Within r2SCAN, tetragonal In1 Pd5 Se1 (space group P4/mmm) is found to have a density of 10.41 g/cm³, an energy above competing phases of 1 meV/atom, a cohesive energy of 4.04 eV/atom and a states at Fermi level of 0.46 per eV per atom.
rhombohedral Cl3 Ga1 Mg1 (space group R3c) was studied in r2SCAN+rVV10, where its formation energy equals -1.61 eV/atom.
Within r2SCAN, monoclinic Ge2 Mg2 O7 Sr1 (space group C2/c) (no spin) is found to have a density of 4.06 g/cm³ and a cohesive energy of 5.24 eV/atom.
orthorhombic Sb1 V1 (space group Cmcm) was studied in r2SCAN, where its density equals 6.82 g/cm³, its cohesive energy equals 3.88 eV/atom and its states at Fermi level equals 0.18 per eV per atom.
beta-MoSi2 (space group P6422) was studied in PBE, where its density equals 6.205 g/cm³, its mean distance to the nearest neighbour equals 2.571 Å, its lattice constant a equals 4.618 Å, its lattice constant c equals 6.614 Å and its mean distance from the Mo site to its 10 nearest neighbours equals 2.632 Å. Measurements on it find a density of 6.29 g/cm³ (C40, hexagonal, X-ray) and a = 4.64 Å.
Within r2SCAN+U, tetragonal Ni7 O8 (space group P4/mmm) is found to have a density of 6.33 g/cm³ and a states at Fermi level of 0.429 per eV per atom.
rock-salt TiC was studied in PBEsol, where its density of states within about 0.2 eV of the Fermi level equals 0.150 states/eV per atom, its mean Fermi velocity equals 5.629 10⁵ m/s, its shear modulus (Hill average) equals 191.2 GPa, its Young's modulus (Hill average) equals 463.7 GPa, its elastic constant C11 equals 559.4 GPa and its elastic constant C12 equals 123.2 GPa. Experiment gives it a shear modulus of 193 GPa (298 K), a Young's modulus of 460 GPa (cubic, ceramic, approximate), a C11 of 500 GPa (cubic, single crystal, 298 K) and a C12 of 113 GPa.
Within PBEsol, a rhombohedral Ge2 Si1 Sn1(11-20) slab (space group R3m) (6.2 Å film, hydrogen-capped) is found to have a surface ionization energy of 4.68 eV.